Within r2SCAN, CaRuIrC2 [I-4m2] is found to have an atomic volume of 14.2 A^3/atom.

Within r2SCAN+rVV10, Bi2Te [P-3m1] is found to have an atomic volume of 33.4 A^3/atom.

wurtzite ZnS (under an applied pressure of 4 GPa) was studied in PBEsol, where its atomic volume equals 18.4 A^3/atom. Measurements on ZnS (P63mc) at ambient pressure find a volume of 19.81 Å³/atom (diffraction).

Within r2SCAN, Na5AgGe2S7 [#15] is found to have an atomic volume of 22.4 A^3/atom. In the lab, it shows a volume of 22.52 Å³/atom (296 K, diffraction).

Within r2SCAN, Tl2GeBr2F2 [#139] is found to have an atomic volume of 24.5 A^3/atom.

Ca2La4Sn2ON [#139] was studied in r2SCAN, where its atomic volume equals 25.3 A^3/atom.

Within r2SCAN, TaNb4Rh5 [P4/mmm] is found to have an atomic volume of 15.6 A^3/atom.

Within MS-PBEl, BaSrAu3Al4As [#25] is found to have an atomic volume of 22.1 A^3/atom.